Computed values

As measured, PdCl2 (phase not stated) has a heat capacity of 75.3 J/(mol K) (298.15 K). With r2SCAN+rVV10, harmonic, at constant volume, we obtain for PdCl2 (No. 12) an isochoric heat capacity at 298 K from r2SCAN harmonic lattice dynamics of 68.7 J/(mol K). Measurements on RbO3Br (R3m) find a standard entropy of 161.1 J/(mol K) (298.15 K, National Bureau of Standards evaluation). With GGA-PBEsol, we obtain for RbO3Br (No. 160) a mean linear expansion coefficient α at 300 K of 52.80 ppm/K, an overall Grueneisen parameter (T = 300 K) of 1.584, an isobaric heat capacity at 300 K of 109.60 J/(mol K) and an absolute entropy at 298.15 K of 156.40 J/(mol K). With a learned potential, harmonic, on a structure that the potential relaxed and DFT didn't, we obtain for RuRhSn (No. 62) (element: Sn) an upper edge divided by lower edge of the lowest-frequency gap in the phonon spectrum computed with a machine-learning force field (1 without a gap) of 1, a ZPE (MLIP) of 29.0 meV/atom, a MLIP vibrational entropy S_vib at 298 K of 103.5 J/(mol K), a centroid of the Sn partial VDOS from a machine-learned force field (MLFF) of 159 cm-1 and an rms displacement of Sn along one axis at 298 K from a machine-learned potential of 0.069 angstrom. With PBEsol, harmonic, we obtain for KCu4Se4 (Cmmm) (element: Cu) a ratio of upper to lower edge frequency of the lowest phonon band gap (PBEsol, 1 if no gap) of 1.09, an E_ZPE from PBEsol phonons of 24.7 meV/atom, a S_vib (298 K, PBEsol) of 360.0 J/(mol K), a constant-volume heat capacity at 298 K (PBEsol, harmonic approximation) of 216.0 J/(mol K), an average Cu vibrational frequency (PBEsol) of 143 cm-1 and a single-axis r.m.s. vibration amplitude of copper at 298 K calculated with the PBEsol functional of 0.146 angstrom. With PET-OMAD-S (machine-learned potential), we obtain for ScAl2N3 (No. 156) an absolute entropy at 298.15 K of 76.32 J/(mol K). Measurements on CaCN2 (R-3m) find a heat capacity of 83.24 J/(mol K) (298.15 K). With a learned potential, harmonic, at constant volume, on a structure that the potential relaxed and DFT didn't, we obtain for CaCN2 (No. 140) a MLIP harmonic CV(298 K) of 67.2 J/(mol K). Calculations on Ga3P2Sb (No. 156) with GGA-PBEsol yield a wavenumber of the lowest-lying optical phonon at the Brillouin zone centre (negative if imaginary) of 49.60 cm-1, a mean linear expansion coefficient α at 300 K of 5.436 ppm/K, a linear thermal expansivity normal to the c-axis at 300 K of 5.518 ppm/K, a c-axis coefficient of thermal expansion (CTE) at 300 K of 5.274 ppm/K, an overall Grueneisen parameter (T = 300 K) of 0.678 and an isobaric heat capacity at 300 K of 136.50 J/(mol K). With PBEsol, quasi-harmonic to first order, at constant pressure, with the electrons' part, if any, we obtain for NbZnSb (No. 129) a Cp at 300 K (PBEsol) of 74.7 J/(mol K).